{"formula": "CaCuO2", "sg": "Cmcm", "experiment": "CaCuO2 (infinite-layer, P4/mmm): highest zone-centre phonon = 573 cm⁻¹ (film, 300 K, infrared reflectivity)", "xc": "r2SCAN meta-GGA", "remark": "without LO-TO splitting", "maximum zone-center phonon frequency (no LO-TO splitting) [cm^-1]": 642}
{"formula": "rhombohedral zinc orthogermanate", "case": "uniaxial [0001] strain of -1%", "experiment": "unstrained Zn2GeO4 (R-3): highest zone-centre phonon = 802 cm⁻¹ (micro-Raman)", "xc": "rigid-ion Morse (force field)", "remark": "without LO-TO splitting", "maximum zone-center phonon frequency (no LO-TO splitting) [cm^-1]": 885}
{"formula": "Sc4S", "sg": "R-3m", "xc": "HISS", "remark": "without LO-TO splitting", "maximum zone-center phonon frequency (no LO-TO splitting) [cm^-1]": 336}
{"formula": "Ta2Se", "sg": "P4/nmm", "case": "-1.6% uniaxial strain along [110]", "xc": "r2SCAN+D3(BJ)", "remark": "without LO-TO splitting", "maximum zone-center phonon frequency (no LO-TO splitting) [cm^-1]": 217}
{"formula": "TaZnAl2", "sg": "I-4m2", "xc": "optB86b-vdW", "remark": "without LO-TO splitting", "maximum zone-center phonon frequency (no LO-TO splitting) [cm^-1]": 360}
{"formula": "CoAgNi5", "sg": "R3m", "xc": "SevenNet-0 (machine-learned potential)", "remark": "without LO-TO splitting", "maximum zone-center phonon frequency (no LO-TO splitting) [cm^-1]": 303}
{"formula": "Be2CuAlTe4", "sg": "I-42m", "case": "under 4.5 GPa pressure", "xc": "HSE06 hybrid DFT", "remark": "without LO-TO splitting", "maximum zone-center phonon frequency (no LO-TO splitting) [cm^-1]": 514}
{"formula": "Au2In3Sn", "sg": "R3m", "xc": "PET-OMAD-S (machine-learned potential)", "remark": "without LO-TO splitting", "maximum zone-center phonon frequency (no LO-TO splitting) [cm^-1]": 131}